Calculated properties

HSE predicts that KBiTi$_2$O$_6$ (I4mm, no. 107) has an E$_f$ of -2.50 eV per atom. GGA-PBEsol predicts that ordered Hf$_{0.5}$Zr$_{0.5}$N (P4/nmm, no. 129) has an E$_f$ of -1.90 eV per atom. r2SCAN+rVV10 gives Ba$_3$Pt$_2$Zn$_2$As$_4$ (P-3m1, no. 164) an E$_f$ of -0.97 eV per atom. r²SCAN gives Ag2O3 (Fdd2) an E$_f$ of -0.04 eV per atom. In the lab, it shows a formation enthalpy of 0.0703 eV/atom (298 K). r2SCAN+rVV10 gives CsCl-type cesium bromide an E$_f$ of -2.06 eV per atom. Experimentally, it has a formation enthalpy of -395 kJ/mol, or -2.05 eV/atom (298 K). r²SCAN gives Yb$_2$NiSi (Amm2, no. 38) an E$_f$ of -0.53 eV per atom. PET-OMAD-S (machine-learned potential) predicts that PtAuCu$_6$ (Fm-3m, no. 225) has an E$_f$ of -0.10 eV per atom. r²SCAN predicts that TiFe2P2 (Pnma) has an E$_f$ of -0.66 eV per atom. r2SCAN+rVV10 predicts that ZnInGaTe$_4$ (I-4, no. 82) has an E$_f$ of -0.46 eV per atom. r²SCAN gives HfOsSi (P2$_1$/m, no. 11) an E$_f$ of -0.83 eV per atom. GGA-PBE gives Ta$_2$CoB$_2$ (Immm, no. 71) an E$_f$ of -0.69 eV per atom. DFT-LDA predicts that YAlN$_2$ (P3m1, no. 156) has an E$_f$ of -1.52 eV per atom. r2SCAN+rVV10 gives antimony telluroiodide (R3m, no. 160) an E$_f$ of -0.26 eV per atom. When SbTeI (C2/m) is measured, the formation enthalpy is -55.9 kJ/mol (at 298 K, by electromotive force measurements). r2SCAN+rVV10 gives PtS$_2$Br$_6$ (P-1, no. 2) an E$_f$ of -0.15 eV per atom. r²SCAN predicts that CaPtGe (Pnma) has an E$_f$ of -0.98 eV per atom. r2SCAN+rVV10 predicts that K$_3$MoH$_9$ (P6$_3$/mmc, no. 194) has an E$_f$ of -0.32 eV per atom. r²SCAN gives cesium hexafluorotitanate (Fm-3m, no. 225) an E$_f$ of -3.54 eV per atom. r2SCAN+rVV10 gives Ga2SnI4 (C2/m) an E$_f$ of -0.39 eV per atom. r²SCAN predicts that ThCu$_2$GeSi (I4mm, no. 107) has an E$_f$ of -0.56 eV per atom. r2SCAN+U+rVV10 gives Ba$_2$VO$_4$ (I4/mmm, no. 139) an E$_f$ of -2.96 eV per atom. r²SCAN gives MgOs$_2$Si$_2$ (I4/mmm, no. 139) an E$_f$ of -0.32 eV per atom. r²SCAN gives Cs$_3$AuSn$_4$ (Pmmn, no. 59) an E$_f$ of -0.43 eV per atom. r²SCAN predicts that MgAuGa (Pnma, no. 62) has an E$_f$ of -0.44 eV per atom. SevenNet-0 (machine-learned potential) predicts that TaRuNiAl (P4mm) (remark: doubtful: it relaxed to a cell whose proportions differ from the given one's by over 8%) has an E$_f$ of -0.57 eV per atom. r²SCAN predicts that Sc$_2$CO (R-3m, no. 166) has an E$_f$ of -1.63 eV per atom. r2SCAN+rVV10 gives NaLi$_2$AlF$_6$ (R-3, no. 148) an E$_f$ of -3.46 eV per atom. r²SCAN predicts that LiCu$_3$S$_8$ (P-4, no. 81) has an E$_f$ of -0.28 eV per atom. r²SCAN gives MnRhIrGe (P4/nmm, no. 129) an E$_f$ of -0.46 eV per atom. GGA-PBE gives LaPS (Pnma, no. 62) an E$_f$ of -1.62 eV per atom. GGA-PBEsol predicts that TaTi$_3$C$_4$ (Pm-3m, no. 221) has an E$_f$ of -0.91 eV per atom. r2SCAN+rVV10 gives Sn$_2$(BF$_4$)Cl$_3$ (P31m, no. 157) an E$_f$ of -2.13 eV per atom. r2SCAN+U predicts that manganese tetrafluoride (P-1, no. 2) has an E$_f$ of -2.39 eV per atom. As measured, MnF4 (phase not stated) has a formation enthalpy of -1108 kJ/mol, or -2.297 eV/atom (298 K).